First-principles data

## NiBa2PoO6 (space group Fm-3m)
r2SCAN+U results
atomic volume: 14.1 Å³/atom

## Na3AsSe3 (space group P2_13), +2.4% (001) biaxial strain, out-of-plane dimension fixed
HSE03 results
remark: doubtful: the k-points may have missed a band edge, or a crossing of bands
calculated Eg^dir: 2.779 eV

## AsPS4 (space group C222_1)
the Bethe-Salpeter equation (on r2SCAN's bands) results
BSE binding energy of the lowest singlet exciton: 0.324 eV
offset above S1 of the lowest singlet exciton that is not optically dark: 0.000 meV
E(S1) − E(T1): 111.2 meV

## Nb2BN (space group Cmcm)
PET-OMAD, quasi-harmonic to first order (on a structure that the potential relaxed and DFT didn't) results
average linear thermal expansion coefficient at 300 K (machine-learning potential): 5.7 ×10⁻⁶ K⁻¹
mean linear thermal expansion coefficient from 300 to 1000 K predicted by a machine-learning potential: 6.6 ×10⁻⁶ K⁻¹
axial thermal expansivity along a at T = 300 K using a machine-learned force field: 9.9 ×10⁻⁶ K⁻¹
coefficient of thermal expansion in the b direction at 300 K calculated with a machine learning interatomic potential: -0.5 ×10⁻⁶ K⁻¹
coefficient of linear thermal expansion parallel to c at 300 K (machine learning force field): 7.6 ×10⁻⁶ K⁻¹

## Se2Br (space group Cm)
r2SCAN+D4 results
heat of formation: 0.04 eV atom⁻¹

## magnesium zinc oxide (MgZn2O3) (space group I-4m2)
HSE06 results
calculated E_gap: 3.18 eV
experimental value: MgZn2O3 (alloy, P63mc): band gap 3.99 eV (film, optical transmission)

## yttrium telluride (Y2Te3) (space group Pnma), gap: HSE06, wavelength: 589, thickness: 500
r2SCAN+rVV10 with independent particles and HSE06's gap results
IPA optical dielectric constant: 10.71

## alpha-AgSbS2 (space group C2/c)
HSE06 results
magnetization M: 0.00 Bohr magnetons per atom

## ordered In0.4Ga0.6P (space group R3m), P = 6 GPa
PBEsol results
calculated Eg^dir: 0.936 eV
experimental value: In0.4Ga0.6P (alloy, F-43m): optical gap 1.85 eV (continuous film 3-3.5 nm thick on GaP(111), made by In ion implantation and annealing, optical absorption edge extrapolation)

## ordered Ga0.5Al0.5N (space group P3m1), biaxial ε∥ = +3%, (0001) plane
LDA results
calculated Eg^dir: 2.453 eV

## AcCuO2 (space group R-3m)
r2SCAN+rVV10 results
bulk modulus B0: 101 GPa

## barium ruthenium phosphide (BaRu2P2) (space group I4/mmm)
r2SCAN results
α²F-weighted log-average phonon energy from r2SCAN: 18.6 meV
electron–phonon coupling constant times mean square phonon energy in r2SCAN: 158 meV²